Computed values

With r2SCAN, we obtain for Ni6Ge5 (space group C2/m) a Ni 3d electron count per atom (filled states) of 8.9, an occupied Ni 3d band centre relative to EF of -2.34 eV, a Ge 4s electron count per atom (filled states) of 1.5, an occupied Ge 4s band centre relative to EF of -9.46 eV, a Ge 4p electron count per atom (filled states) of 2.9 and an occupied Ge 4p band centre relative to EF of -4.54 eV. With r²SCAN with HSE06 band edges, we obtain for N on Sn's site in half-Heusler HfNiSn (space group F-43m) (remark: further charges may be stable) a zero-phonon transition energy for electron capture by the q = 0 defect of 0.25 eV and a lattice reorganization energy λ (e⁻ capture, initial q = 0) of 0.10 eV. With r2SCAN, we obtain for Y3ScO6 (space group Ia-3) a volume per atom of 14 Å³/atom. Calculations on amorphous Te0.45Se0.24Ge0.22Sb0.09 with r²SCAN+rVV10 (remark: a learned potential made the glass; this method failed its lab check; its conductivities tend to be low) yield an Allen-Feldman thermal conductivity at 600 K of 0.141 W m⁻¹ K⁻¹. Calculations on MgV2O2F6 (space group P1) with HSE06 yield a calculated direct band gap of 2.87 eV. Calculations on PtZn7 (space group Fm-3m) with r2SCAN yield a modulus of elasticity in shear of 39.4 GPa, a Young's modulus of 107 GPa, a Poisson's ratio ν of 0.35, a ρ of 9.69 g/cc, a bulk modulus of 122 GPa and a universal anisotropy of 0.77. Calculations on SrCuMnGe2 (space group I-4m2) with PBEsol+DMFT yield a largest long-lived d-shell local moment in the paramagnetic state of 3.148 μ_B and a largest unscreened (instantaneous) d-shell local moment of 3.373 μ_B. With r²SCAN+rVV10, we obtain for amorphous Zr50Ti39Nb11 oxide (remark: a learned potential made the glass; this method failed its lab check; its conductivities tend to be low) an Allen-Feldman thermal conductivity at 600 K of 1.25 W m⁻¹ K⁻¹. With r²SCAN+rVV10, we obtain for C24H16HgMn2N4S6Sb2 (space group P-1) an energy separation to the next valence band of the same spin of 0.00 eV. With r2SCAN, we obtain for InF3 (space group Pm-3m) a volume per atom of 18 Å³/atom. As measured, InF3 (R-3c) has a volume of 15.19 Å³/atom (diffraction). Calculations on RbSc2Cl7 (space group Cmmm) with PET-MAD-S 1.6 (machine-learned potential) yield a bulk modulus of 40 GPa. With HSE06, we obtain for Zn2PI (space group I-42d) a calculated E_gap of 2.9 eV. With r2SCAN, we obtain for Ca2PdCu3Ge4 (space group P-4m2) a DOS at EF of 0.40 per eV per atom. With r2SCAN, we obtain for Ba2TiO4 (space group P2_1/c) a single-crystal elastic constant C44 of 31.3 GPa, a single-crystal elastic constant C55 of 24.3 GPa, a single-crystal elastic constant C66 of 33.9 GPa, a single-crystal elastic constant C15 of -8.0 GPa, a single-crystal elastic constant C25 of -0.9 GPa and a single-crystal elastic constant C35 of 3.7 GPa. Calculations on MnCoIrSi (space group F-43m) with r²SCAN+rVV10 yield a magnetization M of 1.2 μB per atom. Calculations on Ba2Bi2O5 (space group P2_1/c) (under an applied pressure of 4.5 GPa) with r2SCAN yield a hole conductivity effective mass (directional harmonic mean) of 1.455 mₑ. With HSE06+BSE, we obtain for NaHTe (space group C2) a binding energy of the lowest Q = 0 exciton of 0.997 eV and an energy of the first bright exciton of 2.422 eV. With r2SCAN, we obtain for ZrRuGe2 (space group Pbam) an avg. Bader vol. (Zr) of 14.1 Å³, an avg. Bader vol. (Ru) of 17.2 Å³ and an avg. Bader vol. (Ge) of 17.1 Å³. With r2SCAN, we obtain for a (112)-oriented surface of NdCd12 (space group I4/mmm) a γ_surf of 0.7 J/m2. With BEEF-vdW, we obtain for SiC (space group Cmmm) (at 3 GPa) a lowest q = 0 optical phonon frequency ν_opt (minus sign if imaginary) of 252.5 cm^-1. Calculations on IrAsTe (space group P2_13) with r2SCAN yield a first-neighbor distance r(Ir–As) of 2.52 Å and a first-neighbor distance r(As–Te) of 2.62 Å. Calculations on half-Heusler NdPdBi with HSE06 (remark: 4f levels left out) yield a calculated direct band gap of 0.66 eV. With LDA, we obtain for a (110)-oriented surface of ScIrCoGa (space group F-43m) (thickness t = 10.7 Å) (remark: doubtful: it includes the strain energy of another functional's geometry) a γ_surf of 2.2 J/m2. Calculations on pyrite-type MnSe2 with r2SCAN yield an electric field gradient Vzz at Mn of 0.67 ×10²¹ V/m², a Mn quadrupolar asymmetry parameter ηQ of 0.36, a magnitude of the Mn quadrupole coupling constant of 5.31 MHz, a highest Mn NQR frequency of 1.56 MHz, an electric field gradient Vzz at Se of 50.9 ×10²¹ V/m² and a Se quadrupolar asymmetry parameter ηQ of 0.00. With r2SCAN, we obtain for Ba2ScPt4Ga3 (space group P-4m2) an electric field gradient Vzz at Ba of -3.20 ×10²¹ V/m², a Ba quadrupolar asymmetry parameter ηQ of 0.11, a magnitude of the Ba quadrupole coupling constant of 18.2 MHz, a highest Ba NQR frequency of 9.14 MHz, an electric field gradient Vzz at Sc of 2.50 ×10²¹ V/m² and a Sc quadrupolar asymmetry parameter ηQ of 0.00. Calculations on Cs2Al2As2O7 (space group Imm2) with r2SCAN yield a ΔEf of -2.3 eV per atom. With SevenNet-l3i5 (machine-learned potential), we obtain for Lu6AsS4 (space group Cmcm) a ΔEf of -1.6 eV per atom. Calculations on ScHfNb (space group P4/nmm) with r2SCAN yield a dNN(Nb–Nb) of 2.81 Å, a first-neighbor distance r(Hf–Nb) of 2.96 Å and a first-neighbor distance r(Sc–Hf) of 3.20 Å. Calculations on In2Ga3AlAs6 (space group P3m1) with PET-MAD-S 1.6 (machine-learned potential) yield an average lattice thermal conductivity at 300 K of 17.59 W m⁻¹ K⁻¹, a basal-plane (⊥ c) lattice thermal conductivity at T = 300 K of 20.45 W m⁻¹ K⁻¹, a c-axis lattice thermal conductivity at 300 K of 11.86 W m⁻¹ K⁻¹ and an average lattice thermal conductivity of the isotopically pure crystal at 300 K of 17.76 W m⁻¹ K⁻¹. Calculations on Mn6CoRu (space group Cmmm) with r2SCAN yield an avg. Bader vol. (Mn) of 12.5 Å³, an avg. Bader vol. (Co) of 14.2 Å³ and an avg. Bader vol. (Ru) of 18.6 Å³. Calculations on AuCAs (space group Cmcm) with r²SCAN+rVV10 yield a volume per atom of 16 Å³/atom. Calculations on a (100)-oriented surface of Cd2Si(P2O7)2 (space group C2/c) (terminated by Cd over O, from the bulk band edges) with HSE06 yield a VBM depth below vacuum of 8.3 eV.